DFT results

| Crystal | Space group | System | lab value | Method | Remark | Result |
|---|---|---|---|---|---|---|
| TiZrCl5F | I4mm, no. 107 | - | - | SOGGA | not the ground state; doubtful: it includes the strain energy of another functional's geometry | enthalpy of formation -1.85 eV per atom |
| In2Li2GeS6 | Cc, no. 9 | - | - | r²SCAN shifted to the HSE06 gap | - | refractive index nb at 589 nm 2.28; refractive index for 589 nm light polarised at an angle of 13° to the a-axis 2.32; RI at 589 nm (33° from the c axis) 2.33 |
| Cu7Ag | Cmmm, no. 65 | neutral copper vacancy (VCu) (site 3 of 3), supercell of 32 atoms | - | r²SCAN | - | mean outward relaxation of the nearest neighbours around the defect -0.025 Å; max. displacement of host atoms 0.198 Å |
| CdPb2SSe2 | I4mm, no. 107 | -0.8% biaxial strain parallel to (001) | - | rMS-RPBEl | - | density of states within about 0.2 eV of the Fermi energy 0.043 states/eV per atom |
| MnCs2P4O12 | P2_1/c, no. 14 | - | - | r²SCAN+U | - | net magnetization 0.00 μB per atom |
| Np3PaRb3S8 | R-3m, no. 166 | - | - | HSE | - | calculated direct gap Eg^dir 1.41 eV |
| rhombohedral Ni3C (10-14)/zinc-blende AlSb (100) interface | - | - | - | r²SCAN+rVV10 | - | shortest interatomic distance across the interface 2.32 Å; dipole-induced potential shift at the interface -0.736 eV |
| Au4Sc2YSi4 | Immm, no. 71 | - | - | r²SCAN | - | total DOS at the Fermi energy calculated with SOC 0.22 per eV per atom |
| SrSiN2 | P2_1/c, no. 14 | nitrogen interstitial (N_i) | - | r²SCAN with HSE06 band edges | - | trap level Et − Ev (+/0) 0.74 eV; trap depth Ec − Et (+/0) 3.34 eV; trap level Et − Ev (0/-) 1.87 eV; trap depth Ec − Et (0/-) 2.20 eV; trap level Et − Ev (-/3-) 3.42 eV; trap depth Ec − Et (-/3-) 0.65 eV |
| Zn3BeSe4 | Pm, no. 6 | +0.8% biaxial strain parallel to (010) | - | GGA-PBEsol | - | total energy per atom referenced to zero strain 1.077 meV per atom; mean in-plane stress σ∥ (positive = tensile) 1.028 GPa |
| FeK2P2O7 | P-42_1m, no. 113 | - | - | r²SCAN+U | - | enthalpy of formation -2.43 eV per atom |
| IrGe | Pnma, no. 62 | - | volume 15.37 Å³/atom (diffraction) | rev-vdW-DF2 | - | average volume per atom 15.8 Å^3/atom |
| CrBiTe2 | R-3m, no. 166 | - | - | r²SCAN+rVV10 | - | enthalpy of formation -0.24 eV per atom |
| LiIO3 | P6_3, no. 173 | - | refractive index 1.883 (hexagonal, at 633 nm), size of the birefringence 0.1406 (α, single crystal, at 1060 nm) | revPBE+D3 | of the electrons alone, at long wavelengths | index of refraction 1.99; double refraction 0.134 |
| Mo2CrBa2KO9 | P-3m1, no. 164 | - | - | r²SCAN | - | average volume per atom 12.6 Å^3/atom |
| AuCo2Th2 | Cmmm, no. 65 | - | - | r²SCAN | - | Th 6d PDOS at EF (states/eV/Th atom) 0.71; Th 5f PDOS at EF (states/eV/Th atom) 0.22; Co 3d PDOS at EF (states/eV/Co atom) 0.88; Au 5d PDOS at EF (states/eV/Au atom) 0.078 |
| NiMn4Ta5 | P4/mmm, no. 123 | - | - | PBEsol+DMFT | - | largest screened d-shell local moment in the paramagnetic phase 0.178 Bohr magnetons; largest unscreened (instantaneous) d-shell local moment 1.756 Bohr magnetons; mass enhancement factor 1.235 |
| PtSr6Ba8 | R-3, no. 148 | - | - | r²SCAN | - | asymmetry parameter of the electric field gradient at Sr 0.61 |
| Pt2CoAl3 | P4/mmm | +0.75% uniaxial strain along [110] | - | r²SCAN | - | average volume per atom 13.4 Å^3/atom |
| ordered MgZr0.5Ti0.5 | P4mm, no. 99 | - | - | r²SCAN | - | Zr 4d orbital occupancy per atom 3.4; centroid of the occupied Zr 4d PDOS (EF = 0) -1.53 eV; Ti 3d orbital occupancy per atom 2.9; centroid of the occupied Ti 3d PDOS (EF = 0) -1.20 eV |
| TcLiKBr6 | P-31c, no. 163 | - | - | r²SCAN+rVV10 | - | calculated direct gap Eg^dir 1.92 eV |
| WTlRbBr6 | P-31c, no. 163 | - | - | r²SCAN+U+rVV10 | - | formation energy relative to the convex hull 97 meV per atom; crystal density 4.78 g/cm^3 |
| ZnAcRbTe3 | P2_1/m, no. 11 | - | - | r²SCAN+rVV10 | - | main component Vzz of the EFG tensor at Rb 2.02 ×10²¹ V/m²; asymmetry parameter of the electric field gradient at Rb 0.42; size of the Rb NMR quadrupolar coupling CQ 6.54 MHz; highest Rb NQR frequency 3.36 MHz; main component Vzz of the EFG tensor at Zn -2.52 ×10²¹ V/m²; asymmetry parameter of the electric field gradient at Zn 0.05 |
| olivine Mg2GeO4 | - | - | bulk modulus 120 GPa (olivine, single crystal, 298 K, adiabatic) | r²SCAN | - | pressure derivative of the band gap 35.6 meV/GPa; calculated volumetric deformation potential of the energy gap -4.31 eV; calculated direct band gap deformation potential ∂Eg,dir/∂ln V -4.31 eV; bulk modulus B 121 GPa |
| Ba3Rh(CN)3 | P63/m | - | - | r²SCAN | - | net magnetization 0.00 μB per atom |
| Cu2InGaTe2Se2 | C2 | - | - | r²SCAN+SOC | - | Eg (r2SCAN+SOC) 0.26 eV |
| K2SrTa2O7 | I4/mmm | - | - | r²SCAN | - | vibrational frequency with the highest IR intensity 148 cm⁻¹; band strength A of the most intense IR absorption 6029 km/mol; ΣI_IR 14382 km/mol; highest longitudinal-optic (LO) polar mode frequency 821 cm⁻¹ |
| Ca2ReRh3 | R-3m | - | - | SevenNet-0 (machine-learned potential) | - | arithmetic mean of the Voigt and Reuss shear moduli 28.06 GPa; E_VRH 78.64 GPa; elastic stiffness constant C11 158.8 GPa; elastic stiffness constant C12 101.1 GPa; elastic stiffness constant C13 117.6 GPa; elastic stiffness constant C33 236.3 GPa |
| CdCaRbCl5 | C2/c, no. 15 | - | - | r²SCAN+rVV10 | - | electron effective mass 0.55 m_e |
| HfTiIr2Co2Zn2 | P-4m2 | Mg substituting for Ti, 1 in 4 | - | GGA-PBEsol | - | density of states within about 0.4 eV of the Fermi energy 0.423 states/eV per atom |
| Be2SiON2 | Cmc2_1, no. 36 | - | - | r²SCAN | - | enthalpy of formation -1.90 eV per atom |
| Ca2GaGeN | P21/m | - | - | r²SCAN | - | shear modulus 43 GPa; Young's modulus E 104 GPa |